DFT results

Crystal; Symmetry; System; Method; Remark; Result; observed
amorphous Fe-P-B (19 at.% P and 13 at.% B, balance Fe); -; -; r2SCAN; a learned potential made the glass; "mass density 6.880 g/cm3; average atomic coordination 11.615; bond length averaged over all bonds 2.476 angstrom; formation energy per atom -0.114 eV per atom"; -
KAlP2O7; P21/c; -; r2SCAN; -; "elastic tensor component C11 112 GPa; elastic tensor component C12 37.8 GPa; elastic tensor component C13 28.3 GPa; elastic tensor component C22 154 GPa; elastic tensor component C23 36.6 GPa; elastic tensor component C33 166 GPa"; -
TiPt3 on BAs(001); -; -; r²SCAN with HSE06 band edges; this method failed its lab check; "n-type barrier height 1.35 eV; p-type barrier height 0.41 eV"; -
NaMnBr5; P-1; -; r²SCAN+U+rVV10; -; "VBM offset between the two spin channels 0.05 eV; opposite-spin conduction band edge above the CBM 2.65 eV"; -
CuEuLaO₄; No. 107; -; r²SCAN+U; -; ρ 7.27 g/cm3; -
2H-silver aluminum oxide; -; -; HSE06; -; ΔE_f -2.03 eV per atom; -
HgRbCsF₆; No. 156; neutral V_F (3-fold site), 27-atom cell, from the pure elements; HSE06; doubtful: it includes the strain energy of another functional's geometry; E_form -1.27 eV; -
InPtRhSc; No. 119; (100) surface, 8.5 Å film; r²SCAN+D3(BJ)-ATM; doubtful: it includes the strain energy of another functional's geometry; surface energy γ 1.77 J/m2; -
amorphous InGaZnO4; -; Ni on Ga's site, mean over sites; HSE06; "this method missed its lab check; a learned potential made the glass; often inside a band"; "E_vert(0→-1) referenced to the valence band maximum 2.89 eV; vertical charge transition level below the CBM, charge 0 to -1 -0.20 eV"; -
NiLa₂BaO₅; No. 71; (100) surface, NiLa2BaO5-terminated, with NiLa2BaO5 beneath; r²SCAN+U; -; surface energy γ 1.10 J/m2; -
ZnBaAsF; No. 129; -; r2SCAN; -; electron band mass 0.24 mₑ; -
Be₃ZnKF₉; No. 188; -; r2SCAN; -; "average K Bader charge 0.93 e; average Zn Bader charge 1.56 e; average Be Bader charge 1.79 e; average F Bader charge -0.87 e"; -
VPbTl₂Cl₆; No. 2; -; r²SCAN+U+rVV10 shifted to the HSE06 gap; -; "refractive index at 589 nm for light polarized at 35° to a 2.06; refractive index at 56° from [001] at a wavelength of 589 nm 2.08; refractive index at 589 nm in a direction 53° from the b axis 2.10"; -
Ta₇Cu₃O₁₉; No. 176; -; r2SCAN; -; ρ 8.61 g/cm3; -
CoPdNi4; Cmmm; +1.5% biaxial strain in the (001) plane; r²SCAN+rVV10; -; "DOS near E_F (about ±0.2 eV) 1.052 states/eV per atom; spin polarization ratio near the Fermi energy -71.15 %; maximum atom-resolved spin moment 2.116 Bohr magnetons"; -
AgSbSe2; Cm; -; r²SCAN+rVV10; -; barycentre of the filled part of the Se 4p band referenced to the Fermi energy -3.32 eV; -
B11 TiAg; P4/nmm; -; OFR2; -; ΔE_f -0.07 eV per atom; formation enthalpy -3.199 kJ/mol (powder, direct synthesis calorimetry)
fluorite-type strontium dichloride; -; -; HSE06+D3; -; cell volume per atom 28.2 A^3/atom; volume 28.30 Å³/atom (diffraction)
Au₂Sc₂Ca; No. 127; -; r2SCAN; -; total DOS at the Fermi energy calculated with SOC 0.80 per eV per atom; -
MnOCl (manganese(III) oxychloride); No. 11; -; r²SCAN+rVV10; -; cell volume per atom 16.4 A^3/atom; -
InAg₂Lu; No. 225; -; r²SCAN-L; -; "DOS near E_F (about ±0.2 eV) 0.347 states/eV per atom; Fermi velocity averaged over the Fermi surface 7.688 10⁵ m/s"; -
CoFeNd₂O₆; No. 123; at 10 GPa; PBEsol; doubtful: the cells may be in different spin or electronic states, so their differences needn't come from the stated change; "DOS near E_F (about ±0.2 eV) 1.084 states/eV per atom; spin polarization ratio near the Fermi energy 26.87 %"; -
C₃H₉Cl₃MnN₂O₂; No. 29; (100) surface, H-terminated, with H beneath; r²SCAN+U+rVV10; -; sphere-integrated magnetisation of the outermost manganese atoms 4.27 Bohr magnetons; -
Fe₈CuLi₁₆B₇O₃₂; No. 5; -; HSE06; the magnetic order is undecided; "max. atomic moment 3.80 Bohr magnetons; J_s 0.15 T; min(E_non-FM) − E_FM -5 meV per magnetic atom"; -